Computed values

When Y2In (Pnma) is calculated with PBE, the magnetic moment is 0.00 μB per atom.
We ran a learned potential, quasi-harmonic to first order, on a structure that the potential relaxed and DFT didn't on orthorhombic LiCo₂CrO₄ (Cmmm, no. 65) and found that its αL (directional avg., 300 K, ML potential) is 11.1 10⁻⁶/K, its mean linear thermal expansion coefficient from 300 to 1000 K predicted by a machine-learning potential is 12.9 10⁻⁶/K, its MLIP-predicted mode-averaged Gruneisen parameter at room temperature is 1.54, its constant-volume temperature derivative of pressure at room temperature from a machine-learned force field is 5.44 MPa/K, its MLIP-predicted coefficient of thermal expansion αa at room temperature is 9.8 10⁻⁶/K and its linear thermal expansion coefficient along the b axis at room temperature from a machine-learned potential is 13.5 10⁻⁶/K.
We ran r2SCAN+U+rVV10 on monoclinic Cr₂VO₆ (P2₁, no. 4) and found that its magnetic moment is 0.56 μB per atom.
In the lab, Ni3Sn2S2 (R-3m) shows a volume of 16.25 Å³/atom (diffraction). When shandite-type Ni3Sn2S2 (R-3m) is calculated with PBE, the mean atomic volume is 16.8 Å³ per atom.
We ran PBEsol on defect chalcopyrite HgGa₂Se₄ (I4̄, no. 82) (+1.5% uniaxial strain along [001]) and found that its minimum optical phonon frequency ω_min at the Γ point (imaginary modes negative) is 49.57 cm^-1.
We ran HSE06 on AsTeI (P-3m1) and found that its theoretical smallest direct gap is 1.38 eV.
When a sheet of MoSe2 (+3% biaxial strain in its plane) is calculated with PBE0@PBE, the electron affinity is 3.45 eV.
Experiment gives Na2S2O7 (P-1) a density of 2.658 g/cm³. We ran PBEsol on triclinic Na₂S₂O₇ (P1, no. 1) and found that its theoretical density is 2.08 g cm⁻³.
Measurements on Al (Fm-3m) find a resistivity of 2.655 μΩ cm (293 K, 99.96% pure). When Al (Fm-3m) is calculated with r2SCAN, the resistivity ρ at 300 K is 2.1 μΩ-cm.
We ran PET-MAD-S 1.6 (machine-learned potential) on tetragonal AlB₂N₂P (I4̄m2, no. 119) and found that its mean atomic volume is 9.4 Å³ per atom.
When tetragonal MgZn₂SeTe₂ (I4̄m2, no. 119) is calculated with PBEsol, the average electron effective mass is 0.12 m0.
When triclinic K₂V₄O₉ (P1̄, no. 2) is calculated with r2SCAN+U, the mean atomic volume is 16.2 Å³ per atom.
When tetragonal Ga₂PAs (P4̄m2, no. 115) is calculated with PET-OMAD-S (machine-learned potential), the Hill shear modulus is 40.48 GPa, the Young's modulus (Voigt–Reuss–Hill average) is 102.0 GPa, the single-crystal elastic constant C11 is 132.6 GPa, the single-crystal elastic constant C12 is 27.54 GPa, the single-crystal elastic constant C13 is 52.71 GPa and the single-crystal elastic constant C33 is 105.6 GPa.
When orthorhombic Pt₅Ga₂Si (Pbam, no. 55) is calculated with PBE, the theoretical density is 15.56 g cm⁻³, the decomposition energy ΔEd (compound minus competing phases) is 75 meV per atom, the energy of cohesion is 5.25 eV per atom and the N(EF) is 0.38 per eV per atom.
As measured, unstrained ZnF2 (P42/mnm) has a band gap of 7.0 eV. When rutile ZnF₂ (+3% biaxial strain in the (001) plane, other dimensions held) is calculated with mBJ, the theoretical lowest direct bandgap is 6.707 eV.
When a two-dimensional crystal of monoclinic HfTiSe₄ (C2/m, no. 12) (2 layers) is calculated with r2SCAN+D3(BJ), the cleavage energy is 0.39 J/m2.